DFT results

When triclinic CsIn(HPO4)2 [#2] is calculated with DFT (r2SCAN), the r2SCAN band gap without spin-orbit coupling is 4.92 eV.

When monoclinic Cu2ZnF8 [#14] is calculated with DFT (r2SCAN), the energy above hull (E_hull) is 94 meV/atom, the cohesive energy E_c is 3.30 eV atom⁻¹ and the density is 4.35 g/cm³.

We ran DFT (r2SCAN) on triclinic BiMnIn2S6 [#2] and found that its magnitude of m_s(Mn) with SOC is 3.70 Bohr magnetons.

When rhombohedral Ba6Mn5O15 [#155] is calculated with r2SCAN+U and HSE06 (remark: signs depend on the cell's orientation), the d11 is 2.7 pC/N and the d14 is 0.5 pC/N.

We ran r2SCAN, with independent particles on tetragonal Ca2CoRu3Si4 [#115] (gap: HSE06) and found that its thickness giving an optical density (OD) of 3 at a wavelength of 193 nm is 70 nm, its film refractive index at 193 nm is 1.84 and its k (film, λ = 193 nm) is 1.52.

When CuMg2(AsO4)2 [P-1] is calculated with DFT (r2SCAN), the shortest As–O bond length is 1.66 angstrom, the shortest Cu–O bond length is 1.91 angstrom and the shortest Mg–O bond length is 1.98 angstrom.

We ran r2SCAN+rVV10 on orthorhombic Rb2HgTe2 [#72] and found that its calculated E_g (direct) is 1.67 eV and its calculated energy gap including spin-orbit interaction is 1.32 eV.

When triclinic Tl2PbPu3O12 [#2] is calculated with r2SCAN+U, the spin splitting between the valence band edges is 0.01 eV and the opposite-spin CBM relative to the overall CBM is 0.08 eV.

When monoclinic RbNaCN2 [#13] is calculated with DFT (r2SCAN), the energy above hull (E_hull) is 49 meV/atom, the cohesive energy E_c is 4.33 eV atom⁻¹ and the density is 2.85 g/cm³.

When the (010) surface of ZnVO3 [Cmcm] (ending in O over ZnV, from the bulk band edges) is calculated with hybrid DFT (HSE06), the surface ionisation energy is 7.83 eV.

We ran r2SCAN+rVV10 with HSE06 band edges on fluorine on the sulfur site in monoclinic Zn4(P2S6)3 [#12] (Wyckoff 8j, x = 0.08, y = 0.35, z = 0.34) and found that its emission FWHM at 300 K for hole capture in charge state -1 is 0.45 eV.

When Mg3TeO6 [R3] is calculated with DFT (r2SCAN), the shortest Te–O bond length is 1.92 angstrom and the shortest Mg–O bond length is 2.02 angstrom.

When tetragonal K2CaCdAs2 [#115] is calculated with r2SCAN+rVV10, the m_e* (DOS) is 0.15 mₑ, the electron effective density of states (Nc) at 300 K is 1.4e+18 per cm³, the energy distance from the lowest conduction band to the next is 1.24 eV, the m_h* is 1.1 mₑ, the m_dh* is 4.3 mₑ and the N_v at 300 K is 2.2e+20 per cm³.

We ran r2SCAN + SOC on p-type conduction in cubic Y3Au3Sb4 [#220] (remark: The undoped crystal's own electrons and holes change the coefficient by 10 μV/K or more up to 10¹⁸ per cm³ at 600 K and up to 10¹⁹ at 900 K, and the second set's often at heavier doping and lower temperature too. Those values, of which some even have their sign reversed, hang on the gap, and on giving electrons and holes the same relaxation time. r2SCAN usually makes a gap too narrow. HSE06 gives these bands a gap of 0.86 eV) and found that its absolute Seebeck coefficient S(T = 900 K) at doping level N = 1e+18 cm⁻³ is -250 μV K⁻¹, its absolute Seebeck coefficient S(T = 900 K) at doping level N = 1e+19 cm⁻³ is 251 μV K⁻¹, its absolute Seebeck coefficient S(T = 900 K) at doping level N = 1e+20 cm⁻³ is 347 μV K⁻¹ and its absolute Seebeck coefficient S(T = 900 K) at doping level N = 1e+21 cm⁻³ is 153 μV K⁻¹.

When trigonal Rb3Cd2NiCl9 [#164] is calculated with r2SCAN+U+rVV10, the magnetization M is 0.00 μ_B/atom.

We ran r2SCAN+rVV10 with HSE06 band edges on Eu on Hg's site in MgHgCd2S4 [I-42m] and found that its ZPL of the conduction-band-to-defect transition (initial charge state +1) is 1.37 eV, its relaxation energy E_rel (electron capture, initial charge +1) is 0.23 eV, its mean phonon energy ħω for electron capture at q = +1 is 34 meV, its Huang–Rhys factor S (lower bound, electron capture, q = +1) is 6.9, its classical nonradiative multiphonon (NMP) barrier for electron capture in charge state +1 is 1.39 eV and its peak photon energy emitted if electron capture by the +1 charge state is radiative is 1.13 eV.

We ran DFT (r2SCAN) on hexagonal CeAuCd [#189] and found that its saturation magnetic polarisation J_s is 0.19 T and its DOS spin polarization at E_F is 14 %.

We ran r2SCAN+rVV10 with HSE06 band edges on lead on the thallium site in tetragonal LiTlS [#129] and found that its donor level (+/0) above E_v is 1.51 eV and its donor ionization energy (+/0) is 0.00 eV.

We ran DFT (r2SCAN) on Sr3Ge2B6O16 [P-1] and found that its volume per atom is 10.9 Å3/atom. When it is measured, the volume is 10.87 Å³/atom (293 K, diffraction).

When cubic Ru2ZrGe [#225] (calculated at 300 K) is calculated with DFT (r2SCAN), the frequency at which the normalised accumulated lattice thermal conductivity for 100 nm crystallites reaches 50% is 139 cm^-1 and the frequency at which the normalised accumulated lattice thermal conductivity for 100 nm crystallites reaches 90% is 203 cm^-1.

When tetragonal Ti2Ni [#139] is calculated with EAM (force field), the volume per atom is 15.4 Å3/atom. In experiments on Ti2Ni (Fd-3m), the volume is 15.11 Å³/atom (diffraction).

When rhombohedral BaSr3O3 [#160] is calculated with vdW-DF-C09, the calculated bandgap energy is 0.55 eV.

When C11H12O3 [P21] is calculated with r2SCAN+rVV10 shifted to the HSE06 gap, the n(0) is 1.63, the ε_inf is 2.67, the refractive index n (λ = 589 nm) is 1.65, the birefringence Δn at long wavelengths is 0.081, the birefringence at 589 nm is 0.089 and the Abbe number is 55.

We ran r2SCAN+rVV10 on a (01-3) slab of triclinic Cs10Rb2TiPb5Sn3S4 [#2] and found that its surface energy γ is 0.26 J/m2.

We ran r2SCAN shifted to the HSE06 gap on K2FeNp3O12 [C2/m] and found that its refractive index n along [010] at λ = 589 nm is 2.13, its n(589 nm) nearly ⊥ ab is 2.14 and its refractive index n at 5° from [100] (λ = 589 nm) is 2.16.

When Cs2Zn3NpF12 [R-3m] is calculated with DFT (r2SCAN), the Np magnetic moment is 2.58 Bohr magnetons.

When orthorhombic Mg3O2Se [#63] is calculated with r2SCAN+rVV10, the density is 3.65 g/cm³, the E_compound − E_competing phases is 76 meV/atom and the cohesive energy E_c is 4.74 eV atom⁻¹.

We ran DFT (r2SCAN) on a dilute Ca solute in D019 Fe3Sn [P63/mmc] (remark: it replaces Sn) and found that its solution energy E_sol at solute saturation is 2.83 eV and its ΔV on adding the solute is 9.6 Å³ per solute atom.

When monoclinic Ce2I3Br2 [#12] is calculated with r2SCAN+U, the Ce magnetic moment is 1.38 Bohr magnetons.

We ran DFT (r2SCAN) on monoclinic NaTlRaO3 [#15] and found that its energy above hull (E_hull) is 0.0 meV/atom, its cohesive energy E_c is 3.87 eV atom⁻¹, its density is 8.18 g/cm³ and its ΔH_f (incl. SOC) is -1.668 eV atom⁻¹.

We ran DFT (PBEsol) on cubic Sr4In6O12S [#217] and found that its static k value is 8.2.

When LiIn2PuI6 [R3] is calculated with r2SCAN+U, the Pu magnetic moment is 4.93 Bohr magnetons.